## c-boron nitride
PBE results
Hill-averaged shear modulus GH: 382.2 GPa
VRH-averaged elastic modulus E: 855.4 GPa
stiffness matrix element C11: 781.4 GPa
stiffness matrix element C12: 170.6 GPa
stiffness matrix element C44: 444.1 GPa
VRH Poisson's ratio: 0.119
experiment: shear modulus 399 GPa (zincblende, single crystal, Brillouin scattering), Young's modulus 850 GPa (cubic, ceramic, 298 K), C11 820 GPa (cubic, 298 K), C12 190 GPa, C44 480 GPa (cubic), Poisson's ratio 0.12 (cubic)

## Ga3CuNi2Zr3 in #189
r2SCAN results
net magnetization: 0.00 μ_B/atom

## SrRbAs in #62
r²SCAN+rVV10 results
density ρ: 3.91 g/cm3
atomisation energy per atom: 2.94 eV per atom

## Ta2InS4 in #25
r²SCAN+rVV10 results
ωp (maximum over directions): 3.01 eV
range of the plasma energy ħω_p over all directions (highest minus lowest): 2.15 eV